Computed values

bct In; r2SCAN; resistivity from phonons at 300 K (in the basal plane): 10.07 μΩ cm; resistivity from phonons at 300 K (along c): 10.69 μΩ cm; electron-phonon coupling constant λ: 1.233; electrons' mean free path at 300 K: 7.292 nm [experiment: resistivity = 8.33 μΩ cm (in the basal plane, 298 K), resistivity = 8 μΩ cm (tetragonal, single crystal, along c, 298 K), electron–phonon coupling constant = 0.805 (tunnelling)]
body-centered cubic W, under biaxial strain of -1% in the (001) plane; r2SCAN; resistivity from phonons at 300 K (in the basal plane): 4.839 μΩ cm; resistivity from phonons at 300 K (along c): 4.989 μΩ cm; electron-phonon coupling constant λ: 0.260; electrons' mean free path at 300 K: 19.48 nm [experiment: unstrained W (Im-3m): resistivity = 5.3 μΩ cm, resistivity = 5.51 μΩ cm (wire-table value); unstrained W (bcc, Im-3m): electron–phonon coupling constant = 0.25]
rutile-type IrO2, under biaxial strain of +2.4% in the (001) plane; r2SCAN; resistivity from phonons at 300 K (in the basal plane): 8.770 μΩ cm; resistivity from phonons at 300 K (along c): 15.75 μΩ cm; electron-phonon coupling constant λ: 0.181; electrons' mean free path at 300 K: 12.96 nm [experiment: unstrained IrO2 (rutile, P42/mnm): resistivity = 28 μΩ cm (single crystal, in the basal plane, 300 K, resistivity), resistivity = 49 μΩ cm (single crystal, along c, 300 K, resistivity)]
hexagonal ScSe [P6_3/mmc]; r2SCAN; resistivity from phonons at 300 K (in the basal plane): 46.32 μΩ cm; resistivity from phonons at 300 K (along c): 24.00 μΩ cm; electron-phonon coupling constant λ: 0.351; electrons' mean free path at 300 K: 5.037 nm
tetragonal NbSiAs [P4/nmm], under biaxial strain of -1.2% in the (001) plane; PBEsol (remark: doubtful: the k-mesh, or the interpolation on it, may be too coarse); resistivity from phonons at 300 K (in the basal plane): 29.09 μΩ cm; resistivity from phonons at 300 K (along c): 49.53 μΩ cm; electron-phonon coupling constant λ: 0.148; electrons' mean free path at 300 K: 17.12 nm [experiment: unstrained NbSiAs (P4/nmm): resistivity = 410 μΩ cm (300 K)]
AlB2-type YB2 [P6/mmm]; r2SCAN; resistivity from phonons at 300 K (in the basal plane): 14.20 μΩ cm; resistivity from phonons at 300 K (along c): 15.68 μΩ cm; electron-phonon coupling constant λ: 0.414; electrons' mean free path at 300 K: 9.712 nm [experiment: resistivity = 39 μΩ cm (single crystal, in the basal plane, 293 K), resistivity = 39 μΩ cm (300 K)]
fcc Ir, under biaxial strain of +1.5% in the (001) plane; PBEsol; resistivity from phonons at 300 K (in the basal plane): 4.786 μΩ cm; resistivity from phonons at 300 K (along c): 4.980 μΩ cm; electron-phonon coupling constant λ: 0.427; electrons' mean free path at 300 K: 8.240 nm [experiment: unstrained Ir (Fm-3m): resistivity = 5.3 μΩ cm (298 K, near room temperature); unstrained Ir (fcc, Fm-3m): electron–phonon coupling constant = 0.35]
tetragonal ScHfN2 [P4/mmm], (1,1) superlattice; r2SCAN; resistivity from phonons at 300 K (in the basal plane): 10.42 μΩ cm; resistivity from phonons at 300 K (along c): 9.960 μΩ cm; electron-phonon coupling constant λ: 0.419; electrons' mean free path at 300 K: 10.80 nm
WHfN2 [P-6m2], on the lattice of WMoN2; PBEsol; resistivity from phonons at 300 K (in the basal plane): 14.85 μΩ cm; resistivity from phonons at 300 K (along c): 132.5 μΩ cm; electron-phonon coupling constant λ: 0.155; electrons' mean free path at 300 K: 16.43 nm
AlB2-type ScB2 [P6/mmm]; r2SCAN; resistivity from phonons at 300 K (in the basal plane): 8.456 μΩ cm; resistivity from phonons at 300 K (along c): 9.395 μΩ cm; electron-phonon coupling constant λ: 0.319; electrons' mean free path at 300 K: 13.47 nm [experiment: resistivity = 55 μΩ cm, resistivity = 15 μΩ cm (295 K)]
tetragonal Ti2CN [P4/mmm], (1,1) superlattice; PBEsol; resistivity from phonons at 300 K (in the basal plane): 14.87 μΩ cm; resistivity from phonons at 300 K (along c): 12.54 μΩ cm; electron-phonon coupling constant λ: 0.451; electrons' mean free path at 300 K: 7.313 nm
AlB2-type ZrB2; PBEsol; resistivity from phonons at 300 K (in the basal plane): 4.461 μΩ cm; resistivity from phonons at 300 K (along c): 5.620 μΩ cm; electron-phonon coupling constant λ: 0.114; electrons' mean free path at 300 K: 51.11 nm [experiment: resistivity = 10 μΩ cm (AlB2-type hexagonal, ceramic, 300 K, four-probe ac resistivity), resistivity = 9.2 μΩ cm (AlB2 type, 293 K)]